compound & space group & case & method & remark & result & expt. \\
\hline
MgAl$_{2}$C$_{2}$ & P6$_{3}$/mmc & - & r²SCAN & - & volume 12 Å³ per atom & MgAl2C2 (P-3m1): volume = 11.49 Å³/atom (298 K, diffraction) \\
SrCd$_{2}$ & P6$_{3}$/mmc & - & PBEsol with the coupling to phonons & - & Sommerfeld coefficient γ 5.77 mJ/(mol K²) & - \\
K$_{2}$SnBr$_{6}$ & R$\bar{3}$ & - & r2SCAN+rVV10 & - & density 3.90 g/cm³; energy above competing phases 7 meV/atom; cohesive energy 2.93 eV/atom & K2SnBr6 (phase not stated): density = 3.783 g/cm³ \\
ThCr2Si2-type ScCo$_{2}$Si$_{2}$ & - & - & vdW-DF & - & computed band gap 0.0 eV & - \\
ZnSe & - & -1% uniaxial strain along [001] & PET-OMat-S (machine-learned potential) & - & volume 24 Å³ per atom & unstrained ZnSe (F-43m): volume = 22.55 Å³/atom (diffraction) \\
NaLuW$_{2}$O$_{8}$ & I$\bar{4}$ & - & r²SCAN & - & static dielectric constant 12 & - \\
cubic Laves phase LaFe$_{2}$ & - & - & r²SCAN & - & density 7.72 g/cm³; energy above competing phases 223 meV/atom; cohesive energy 4.20 eV/atom; states at Fermi level 1.00 per eV per atom & - \\
Sr$_{2}$CmTaO$_{6}$ & Pc & - & HSE06 & - & computed band gap 5.6 eV & - \\
ZnBe$_{2}$(BO$_{3}$)$_{2}$ & P$\bar{1}$ & - & r2SCAN+rVV10 & - & lowest optical vibration 103 cm⁻¹; highest vibration at Γ, with the longitudinal shift 1497 cm⁻¹; total width of the hyperbolic ranges 786 cm⁻¹ & - \\
Cs$_{2}$KAuO & Cmcm & - & HSE06 & - & computed least direct gap 2.31 eV & - \\
Sc3InN4 & Cmmm & - & optB88-vdW & - & volume 12 Å³ per atom & - \\
LiCo$_{2}$CrS$_{4}$ & R$\bar{3}$m & - & r²SCAN & - & computed least direct gap 1.12 eV & - \\
Cs$_{2}$MgVF$_{6}$ & Fm$\bar{3}$m & - & r²SCAN & - & formation energy -3.3 eV per atom & - \\
RuCrSr₂O₆ & P4/mmm & - & r²SCAN & - & largest atomic moment 2.07 μB; magnetisation 0.00 T; size of the spin polarisation at Fermi level 0.0 % & - \\
Lu$_{4}$O$_{4}$SeS & P2/m & - & GGA-PBE & - & computed band gap 2.5 eV & - \\
Li3TaO4 & C2/m & - & r2SCAN+rVV10 & - & net magnetic moment 0.0 μB per atom & - \\
KNi$_{2}$S$_{2}$ & I4/mmm & - & GGA-PBE & - & computed band gap 0.0 eV & band gap = 0 eV (a metal, no gap) \\
Fe1 Mo1 O4 & C2/m, #12 & - & r²SCAN & - & largest atomic moment 3.79 μB; magnetisation 0.00 T; lead of parallel spins over the best other order -57 meV per magnetic atom & - \\
PrMg2PdGe & I4/mmm & - & r²SCAN & - & density 5.86 g/cm³; energy above competing phases 4 meV/atom; states at Fermi level 0.31 per eV per atom & - \\
BiSbSeTe$_{2}$ & - & sheet, +1.5% biaxial strain in its plane & PBE0@PBE & - & computed smallest direct gap 1.923 eV & - \\
alpha-PtO$_{2}$ & P6$_{3}$mc & sheet, 2 layers & PBE+D3(BJ) & - & cleavage energy 0.5 J/m² & - \\
HfSnS$_{2}$Se$_{2}$ & P2/m & +3% biaxial strain in the (100) plane, other dimensions held & PET-OMat-S+D3(BJ) (machine-learned potential) & - & lowest optical phonon at the zone centre (negative if imaginary) 45.54 cm⁻¹ & - \\
WSeTe & Imm2 & sheet, 2 layers & rev-vdW-DF2 & - & cleavage energy 0.4 J/m² & - \\
HgMg2S3 & P3m1 & - & GGA-PBEsol & doubtful & mean electronic relative permittivity 5.704; mean linear thermal expansion coefficient at 300 K 2.648 10⁻⁶/K; long-wavelength refractive index (mean over directions) 2.388 & - \\